First-principles data

When Mg3BN3 (space group No. 123) (+3.6% [110]/[001] shear strain) is calculated with PBE0, the calculated bandgap is 2.0 eV.

We ran DFT-r2SCAN on CuScSnSe3 (space group No. 11) and found that its number of 3d electrons per copper atom in filled states is 9.7, its band center ε_3d − E_VBM of occupied Cu states is -2.21 eV, its number of 3d electrons per scandium atom in filled states is 1.7, its number of 5s electrons per tin atom in filled states is 1.9, its band center ε_5s − E_VBM of occupied Sn states is -5.97 eV and its number of 5p electrons per tin atom in filled states is 1.7.

When WNi2Si3 (space group No. 26) is calculated with DFT-r2SCAN, the orbital-resolved DOS at EF for W 5d (eV⁻¹ per W atom) is 0.35, the orbital-resolved DOS at EF for Ni 3d (eV⁻¹ per Ni atom) is 0.21 and the orbital-resolved DOS at EF for Si 3p (eV⁻¹ per Si atom) is 0.11.

When Fr2TaAt6 (space group No. 139) is calculated with DFT-HSE06, the calculated smallest valence-to-conduction band separation at the same k-point is 0.96 eV.

When SrUO2(SeO3)2 (space group No. 2) is calculated with DFT-r2SCAN, the optical dielectric constant calculated with r2SCAN is 3.37.

When a Zr-on-Ca antisite defect in perovskite CaZrS3 (at the allowed chemical potentials that minimize its formation energy) is calculated with r2SCAN with HSE06 band edges (remark: further charges may be stable), the defect formation energy E^f for a mid-gap Fermi level is -0.91 eV.

We ran DFT-r2SCAN on Y3MnAlS7 (space group P63) and found that its rms vibrational amplitude of yttrium along a single axis at T = 298 K is 0.092 Å, its rms vibrational amplitude of manganese along a single axis at T = 298 K is 0.098 Å, its rms vibrational amplitude of aluminum along a single axis at T = 298 K is 0.087 Å and its rms vibrational amplitude of sulfur along a single axis at T = 298 K is 0.089 Å.

We ran r2SCAN+rVV10 on RbHgAuSe2 (space group P2/c) and found that its formation energy relative to the convex hull is 25 meV/atom, its cohesive energy is 2.75 eV atom⁻¹, its density is 7.12 g/cm3 and its formation enthalpy with spin-orbit coupling is -0.581 eV atom⁻¹.

When Ni4Zn (space group R-3m) is calculated with DFT-r2SCAN, the net spin moment is 0.0 μB per atom.

When Sc6Te2Se (space group No. 12) is calculated with r2SCAN+rVV10, the density is 4.94 g/cm3, the decomposition energy (negative if stable) is 25 meV/atom, the cohesive energy is 4.69 eV atom⁻¹ and the DOS(EF) is 0.57 per eV per atom.

When holes in Cu2ZrSe3 (space group No. 12) is calculated with r2SCAN with spin–orbit coupling (remark: The undoped crystal's own electrons and holes change the coefficient by 10 μV/K or more up to 10¹⁸ per cm³ at 600 K and up to 10¹⁹ at 900 K, and the second set's often at heavier doping and lower temperature too. Those values, of which some even have their sign reversed, hang on the gap, and on giving electrons and holes the same relaxation time. r2SCAN usually makes a gap too narrow), the peak τ-scaled power factor σS²/τ at 300 K is 9.7 ×10¹⁰ W/(m K² s), the peak τ-scaled power factor σS²/τ at 600 K is 25 ×10¹⁰ W/(m K² s) and the peak τ-scaled power factor σS²/τ at 900 K is 39 ×10¹⁰ W/(m K² s).

We ran DFT-HSE06 on ZrRuIrAl (space group No. 216) and found that its calculated bandgap is 0.7 eV.

When RuAsP (space group No. 31) is calculated with r2SCAN with spin–orbit coupling (remark: The undoped crystal's own electrons and holes change the coefficient by 10 μV/K or more up to 10¹⁸ per cm³ at 600 K and up to 10¹⁹ at 900 K, and the second set's often at heavier doping and lower temperature too. Those values hang on the gap, and on giving electrons and holes the same relaxation time. r2SCAN usually makes a gap too narrow. HSE06 gives these bands a gap of 0.98 eV), the Seebeck coefficient Sa of the undoped material at 300 K is 365 uV/K, the Seebeck coefficient Sa of the undoped material at 600 K is 88 uV/K, the Seebeck coefficient Sa of the undoped material at 900 K is -27 uV/K, the thermopower S (undoped, b direction, 300 K) is -2 uV/K, the thermopower S (undoped, b direction, 600 K) is -41 uV/K and the thermopower S (undoped, b direction, 900 K) is -83 uV/K.

When gamma-Cd(OH)2 is calculated with DFT-r2SCAN, the ε∞ is 3.22, the lattice contribution to the permittivity ε_latt is 4.26, the real part of the refractive index is 1.80, the optical birefringence is 0.024, the sub-bandgap reflectance is 0.081 and the electronic polarizability αe is 5.07 Å³ per formula unit. In the lab, Cd(OH)2 (P-3m1) shows a refractive index of 1.802 (at 589 nm, in the basal plane).

We ran r2SCAN with HSE06's shift on Se55Sb34Ge11 glass (remark: a learned potential made the glass) and found that its refractive index at 1550 nm is 3.300.

We ran WC on cubic BAs and found that its effective mass of electrons is 0.28 m_0.

When AlP0.5625As0.4375/GaP, (001) orientation, at the in-plane lattice constant of GaP is calculated with HSE06 with spin–orbit coupling, the electron barrier from AlP0.5625As0.4375 into GaP is 0.580 eV, the hole barrier from AlP0.5625As0.4375 into GaP is -0.234 eV, the calculated energy gap of AlP0.5625As0.4375 is 1.872 eV and the calculated energy gap of GaP is 2.218 eV.

When YNiSiN (space group P4/nmm) is calculated with DFT-r2SCAN, the calculated bandgap is 0.0 eV.

We ran DFT-r2SCAN on Cs2HBO2 (space group No. 36) and found that its electron DOS mass mde is 2.8 m_0, its Nc at 300 K is 1.2e+20 per cm³, its energy separation to the next conduction band is 0.20 eV, its effective mass of holes is 14 m_0, its hole density-of-states effective mass is 13 m_0 and its valence band effective density of states Nv at 300 K is 1.2e+21 per cm³.

When H-phase Ti2CS is calculated with vdW-DF3-opt2, the isotropic modulus of rigidity is 140 GPa, the isotropic Young's modulus is 338 GPa, the isotropic Poisson ratio ν is 0.203, the C11 is 346 GPa, the C12 is 102 GPa and the C13 is 111 GPa. When it is measured, the shear modulus is 125 GPa (hexagonal 211 MAX phase, ceramic, 300 K, ultrasonic echo-pulse), the Young's modulus is 316 GPa (polycrystal) and the Poisson's ratio is 0.16 (211 MAX phase).

When PtSO4 (space group P42/m) (at 300 K) is calculated with DFT-r2SCAN, the cubic anharmonicity of the forces at classical thermal amplitudes as a percentage of the harmonic term is 13, the 4ph percentage of the scattering rate of heat-carrying modes is 11 and the percentage contribution of tunneling to thermal conductivity is 1.

When YAgAl2 (space group No. 166) is calculated with DFT-r2SCAN, the K0 is 91 GPa.

We ran r2SCAN+rVV10 on BiAlS3 (space group Ama2) and found that its number of 6s electrons per bismuth atom in filled states is 2.0, its band center ε_6s − E_VBM of occupied Bi states is -9.68 eV, its number of 6p electrons per bismuth atom in filled states is 2.1, its number of 3p electrons per aluminum atom in filled states is 1.6, its number of 3p electrons per sulfur atom in filled states is 4.7 and its band center ε_3p − E_VBM of occupied S states is -2.35 eV.

When Hf5ZrSn2Ge (space group No. 38) is calculated with SevenNet-0 (machine-learned potential), the volume per atom is 22 Å³ per atom.

We ran DFT-r2SCAN on Cu3AsSe3S (space group No. 8) and found that its volume per atom is 21 Å³ per atom.

When CdZnTe2 (space group No. 115) (uniaxial ε_[110] = +3%, ε⊥ = 0) is calculated with AM05, the calculated bandgap is 0.7 eV.

When anti-K2NiF4-type Ca4As2O is calculated with r2SCAN+rVV10, the density is 3.47 g/cm3, the decomposition energy (negative if stable) is -54 meV/atom and the cohesive energy is 4.53 eV atom⁻¹.

We ran DFT-r2SCAN on SnGe4O9 (space group No. 5) and found that its length of lattice vector a is 7.384 Å, its unit-cell parameter b is 11.51 Å, its c-axis lattice parameter is 4.645 Å, its density is 5.126 g/cm3, its mean nearest-neighbor separation is 1.790 Å and its angle β between the conventional lattice vectors a and c is 114.8 degrees.

When TaS5 (space group P21/m) is calculated with r2SCAN+rVV10, the energy barrier for interlayer sliding is 4.60 meV/Å^2 and the energy barrier for interlayer sliding at the more resistant gap if two exist is 4.60 meV/Å^2.

When Li3SF (space group No. 221) is calculated with DFT-HSE06, the calculated smallest valence-to-conduction band separation at the same k-point is 5.74 eV.

We ran PET-OMAD-S (machine-learned potential) on BeO (space group P42/mnm) and found that its volume per atom is 7 Å³ per atom. Measurements on BeO (P42/mnm) find a volume of 6.97 Å³/atom (diffraction).

When Sc3TiAs4 (space group Cmmm) is calculated with DFT-r2SCAN, the principal component of the electric field gradient at the titanium site is 0.65 ×10²¹ V/m², the ηQ(Ti) is 0.13, the unsigned quadrupole coupling constant (QCC) of Ti is 3.88 MHz and the highest nuclear quadrupole resonance frequency of titanium is 0.831 MHz.